DFT results

| formula | space group | method | bulk elastic modulus [GPa] | observed |
|---|---|---|---|---|
| AuZnRbS2 | Cmme, No. 67 | MACE-MPA-0 (machine-learned potential) | 22 | - |
| CuZnO2 | C2/m | r2SCAN | 161 | - |
| CuPdTi4 | Cmmm, No. 65 | r2SCAN | 142 | - |
| ZnAu4Y2Si3 | P-4m2, No. 115 | r2SCAN | 124 | - |
| SnRuCoMn | F-43m, No. 216 | r2SCAN | 167 | - |
| silver gallium telluride (AgGaTe2) | P-4m2, No. 115 | PBEsol | 50 | AgGaTe2 (I-42d): bulk modulus = 41.2 GPa (by x-ray diffraction under pressure, on a powder) |
| CuIrS2 | R-3m | r2SCAN | 123 | - |
| BiRbS2 | R-3m, No. 166 | r2SCAN+rVV10 | 44 | - |
| AlCo2MnGe2 | P-3m1, No. 164 | r2SCAN | 101 | - |
| Co2ZrSiB | I4mm, No. 107 | r2SCAN | 221 | - |
| barium metasilicate (BaSiO3) | P21/c, No. 14 | r2SCAN | 74 | - |
| LaMgCu | P-62m | r2SCAN | 50 | - |